Simulation summary

compound  space group  system  measured  theory  remark  result
alpha-MoSi2  -  holes in the valence band  -  HSE06 + SOC  -  maximum PF/τ at room temperature 0.11 ×10¹⁰ W/(m K² s); maximum PF/τ at 600 K 0.48 ×10¹⁰ W/(m K² s); maximum PF/τ at 900 K 1.5 ×10¹⁰ W/(m K² s)
orthorhombic HfGeSe3  Pnma  -  -  r²SCAN+rVV10  -  cell volume per atom 26.0 A^3/atom
sillenite-type Bi12SiO20  -  T = 300 K  -  r2SCAN  -  median mean free path of heat-carrying phonons 2.6 nm; thermal-conductivity-weighted median phonon group velocity 1.3 km s⁻¹; median lifetime of heat-carrying phonons 2.5 ps
monoclinic C20H12N4S4  C2/c  -  volume = 11.37 Å³/atom (293 K, diffraction)  PET-OMat-S+D3(BJ) (machine-learned potential)  -  cell volume per atom 10.9 A^3/atom
monoclinic Am(NO3)(SO4)·3H2O  P21/m  -  -  r²SCAN+rVV10  -  E_VBM − E_VBM(opposite spin) 1.87 eV; conduction band edge splitting ΔEc between spin channels 1.27 eV
tetragonal Nb6ON5  I4/mmm  -  -  PBEsol  -  near-Fermi-level density of states (DOS, window half-width ≈ 0.4 eV) 0.597 states/eV per atom
tetragonal Ti5Si4 (001) on chalcopyrite CuBS2 (103)  -  -  -  r²SCAN+rVV10  -  closest atomic contact across the interface 2.24 Å; dipole potential step across the interface -0.99 eV
tetragonal Y6Al3O2  I4/mmm  constrained to the Y6In3O2 lattice  -  PBEsol  -  calculated bandgap 0.00 eV
Ag2VO(P2O7)  P21/c  -  -  HSE06  -  calculated direct band gap 3.68 eV
orthorhombic MgNb2O4  Pbcm  -  -  r2SCAN  -  Mg-site Vzz 1.20 ×10²¹ V/m²; asymmetry parameter of the electric field gradient at Mg 0.68; size of the Mg NMR quadrupolar coupling CQ 5.77 MHz; maximum magnesium nuclear quadrupole resonance (NQR) frequency 1.61 MHz
monoclinic LaNb(PO4)2(SO4)  Cc  -  -  r2SCAN  -  K/G 2.44; speed of sound (longitudinal) 5.49 km s⁻¹; sound velocity vT (shear mode) 2.82 km s⁻¹; Debye sound velocity vD 3.16 km s⁻¹; Debye temperature θD 375 K; minimal lattice thermal conductivity (k_min) 0.98 W/(m·K)
monoclinic Ca2PtAu2  C2/m  -  -  r2SCAN  -  cell volume per atom 22.9 A^3/atom
orthorhombic SrAgGa  Pnma  -  -  r2SCAN  -  formation energy -0.38 eV/atom
MgZrMn4  F-43m  -  -  HSE06  -  lowest optical phonon frequency at Γ (imaginary shown as negative) 97.35 cm⁻¹
trigonal RbAgTeCl6  P312  -  -  r²SCAN+rVV10 shifted to the HSE06 gap  -  ordinary refractive index at 589 nm 2.02; nc(589 nm) 1.95
trigonal Cs3KCd2F9  P-3m1  -  -  r2SCAN  -  product of resistivity and electron mean free path along the least favourable axis 217 ×10⁻¹⁶ Ω m²; transport spin polarization -100 %
Ba2NdSbO6  R-3  Zr on Nd's site, in the growth that favours it most  -  r²SCAN with HSE06 band edges  further charges may be stable  formation energy (EF = Eg/2) 0.00 eV
orthorhombic Ca4Cu3In  Pmm2  -  -  r2SCAN  -  elastic modulus c11 45.7 GPa; elastic modulus c12 29.0 GPa; elastic modulus c13 29.7 GPa; elastic modulus c22 57.1 GPa; elastic modulus c23 33.0 GPa; elastic modulus c33 52.4 GPa
triclinic YAg2CuF8  P-1  (1 1 0) slab, F-terminated, with F and 2 F beneath  -  r2SCAN  -  m_loc of the uppermost Ag sites 0.37 Bohr magnetons; m_loc of the uppermost Cu sites 0.73 Bohr magnetons
monoclinic NiPd3Zn  C2/c  -  -  r2SCAN  -  number of electrons in occupied 3d states per Ni atom 8.7; Ni 3d-band center vs. EF (occupied states) -1.97 eV; number of electrons in occupied 4d states per Pd atom 9.4; Pd 4d-band center vs. EF (occupied states) -2.87 eV; number of electrons in occupied 3d states per Zn atom 10; Zn 3d-band center vs. EF (occupied states) -7.13 eV
tetragonal BaRu2Sb2  I4/mmm  -  -  r²SCAN+rVV10  -  Ba-site Vzz -10.1 ×10²¹ V/m²; asymmetry parameter of the electric field gradient at Ba 0.00; size of the Ba NMR quadrupolar coupling CQ 57.6 MHz; maximum barium nuclear quadrupole resonance (NQR) frequency 28.8 MHz; Ru-site Vzz 0.81 ×10²¹ V/m²; asymmetry parameter of the electric field gradient at Ru 0.00
cubic MnIrPd6  Fm-3m  -  -  r2SCAN  -  abs(m_spin) on Mn (SOC) 4.26 Bohr magnetons; abs(m_spin) on Ir (SOC) 0.05 Bohr magnetons
amorphous Si56Al32Zr12 oxide  -  -  -  r²SCAN+rVV10  a learned potential made the glass  mass per unit volume 2.78 g/cm3
MnPd2PtNi4  P4/mmm  -  -  AM05+SOC  -  near-Fermi-level density of states (DOS, window half-width ≈ 0.2 eV) 1.471 states/eV per atom; highest spin moment of any atom 3.448 Bohr magnetons; maximum on-site orbital magnetic moment (absolute value) 0.092 Bohr magnetons
rhombohedral ordered Ga0.5Al0.5O  R-3m  -  -  Boltzmann equation in r²SCAN  -  off-diagonal fraction κOD/κL at room temperature (BTE, r2SCAN) 0.40 %; average phonon linewidth-to-frequency ratio at room temperature from the Boltzmann transport equation with r2SCAN 1.09 %
B19 TiAu  -  (1 0 0) slab, 18.4 Å thick film  -  PBEsol+DMFT  -  maximum PM-phase persistent d-shell moment 0.760 Bohr magnetons; largest instantaneous d-shell magnetic moment 1.808 Bohr magnetons; quasiparticle mass enhancement factor m*/mb 1.618
bixbyite In2O3  -  nearest-neighbor Vac_{In}–Mg_{In} pair  -  r2SCAN  Mg_In–v_In(+2) can rearrange into a lower defect; the host may rearrange around Mg_In–v_In(+2); v_In(+2) can rearrange into a lower defect; the host may rearrange around v_In(+2)  pair binding energy for (Mg_{In}-Vac_{In})^•• from Mg_{In}^× + Vac_{In}^•• (energy cost of separating the pair) 0.90 eV
BiSb7Te12  C2/m  holes  -  HSE06  -  Seebeck coefficient α for a doping density of 1e+18/cm³ at 600 K 455 μV K⁻¹; Seebeck coefficient α for a doping density of 1e+19/cm³ at 600 K 303 μV K⁻¹; Seebeck coefficient α for a doping density of 1e+20/cm³ at 600 K 177 μV K⁻¹; Seebeck coefficient α for a doping density of 1e+21/cm³ at 600 K 57 μV K⁻¹
monoclinic K2Zn3SnAs4  Cm  -  -  r²SCAN+rVV10  -  density of states at the Fermi energy including spin-orbit interaction 0.012 per eV per atom
cubic ordered Mg0.25Hg0.75Te  P-43m  -  -  r²SCAN+rVV10  -  root-mean-square displacement of Mg along one axis at 298 K 0.156 Å; root-mean-square displacement of Hg along one axis at 298 K 0.206 Å; root-mean-square displacement of Te along one axis at 298 K 0.152 Å
ZrTiO4  I41/a  -  ZrTiO4 (Pbcn): refractive index = 2.2 (film, at 500 nm)  r2SCAN  -  ε_inf 5.51; ε_ionic 24.4; n 2.35; birefringence δ 0.185; below-bandgap Fresnel reflectance 0.162; electronic polarizability 9.25 Å³ per formula unit
Ba3InSb2O9  P-3m1  -  -  r2SCAN  -  density of states at the Fermi energy including spin-orbit interaction 0.05 per eV per atom